How well do first-principles methods describe 2H-NbSe2?

### C33
| source | value | notes |
|---|---|---|
| vdW-DF-C09 | 57.04 GPa | calculated |
| rVV10 | 53.17 GPa | calculated |
| r2SCAN+D3(BJ) | 48.75 GPa | calculated |
| r2SCAN+rVV10 | 42.2 GPa | calculated |
| measured | 42 GPa | inelastic neutron scattering |
| measured | 67 GPa | - |
| measured | 54 GPa | - |
| measured | 52 GPa | - |

### Debye temperature
| source | value | notes |
|---|---|---|
| r2SCAN+rVV10 | 245 K | calculated |
| measured | 210 K | - |
| measured | 224 K | layered hexagonal, single crystal, calorimetric, specific heat |

### C13
| source | value | notes |
|---|---|---|
| vdW-DF-C09 | 13.47 GPa | calculated |
| r2SCAN+D3(BJ) | 9.91 GPa | calculated |
| rVV10 | 13.85 GPa | calculated |
| r2SCAN+rVV10 | 11.3 GPa | calculated |
| measured | 31 GPa | - |

### Volume
| source | value | notes |
|---|---|---|
| PBE+D3(BJ) | 20.6 Å³/atom | calculated |
| vdW-DF-C09 | 21.9 Å³/atom | calculated |
| optB88-vdW | 22.76 Å³/atom | calculated |
| vdW-DF3-opt1 | 21.75 Å³/atom | calculated |
| HSE06+D3(BJ) | 20.53 Å³/atom | calculated |
| r2SCAN+rVV10 | 22.49 Å³/atom | calculated |
| optB86b-vdW | 21.52 Å³/atom | calculated |
| rev-vdW-DF2 | 22.12 Å³/atom | calculated |
| SCAN+rVV10 | 22.44 Å³/atom | calculated |
| rVV10 | 23.05 Å³/atom | calculated |
| r²SCAN | 23.51 Å³/atom | calculated |
| LDA | 20.85 Å³/atom | calculated |
| r2SCAN+D4 | 22.63 Å³/atom | calculated |
| r2SCAN+D3(BJ) | 22.29 Å³/atom | calculated |
| measured | 21.44 Å³/atom | diffraction |

### Bulk modulus
| source | value | notes |
|---|---|---|
| r2SCAN+rVV10 | 44.9 GPa | calculated |
| r2SCAN+D3(BJ) | 46.16 GPa | calculated |
| rVV10 | 45.67 GPa | calculated |
| vdW-DF-C09 | 49.32 GPa | calculated |
| r²SCAN | 33 GPa | calculated |
| measured | 41 GPa | - |

### Heat capacity at 300 K
| source | value | notes |
|---|---|---|
| r2SCAN+rVV10 | 71.1 J/(K mol NbSe2) | calculated |
| measured | 73.52 J/(mol K) | heat capacity, 298.15 K |

### Density
| source | value | notes |
|---|---|---|
| r²SCAN | 5.91 g/cm³ | calculated |
| vdW-DF-cx | 6.41 g/cm³ | calculated |
| r2SCAN+D3(BJ) | 6.229 g/cm³ | calculated |
| r2SCAN+D4 | 6.13 g/cm³ | calculated |
| r2SCAN+rVV10 | 6.21 g/cm³ | calculated |
| optB86b-vdW | 6.45 g/cm³ | calculated |
| rev-vdW-DF2 | 6.28 g/cm³ | calculated |
| optB88-vdW | 6.26 g/cm³ | calculated |
| measured | 6.28 g/cm³ | - |
| measured | 6.3 g/cm³ | - |
| measured | 6480 kg/m³, or 6.48 g/cm³ | - |

### C12
| source | value | notes |
|---|---|---|
| rVV10 | 46.99 GPa | calculated |
| r2SCAN+D3(BJ) | 52.57 GPa | calculated |
| vdW-DF-C09 | 51.48 GPa | calculated |
| r2SCAN+rVV10 | 52.2 GPa | calculated |
| measured | 14 GPa | - |

### C11
| source | value | notes |
|---|---|---|
| r2SCAN+rVV10 | 152 GPa | calculated |
| rVV10 | 131.2 GPa | calculated |
| vdW-DF-C09 | 146.4 GPa | calculated |
| r2SCAN+D3(BJ) | 151.2 GPa | calculated |
| measured | 106 GPa | - |

### Lattice constant c
| source | value | notes |
|---|---|---|
| r2SCAN+rVV10 | 12.98 Å | calculated |
| r2SCAN+D3(BJ) | 12.9 Å | calculated |
| rVV10 | 12.97 Å | calculated |
| measured | 12.55 Å | 2H |
| measured | 12.562 Å | 2H |
| measured | 12.482 Å | 2H-NbSe2(t), 15 K, low-temperature superstructure, Z = 8 |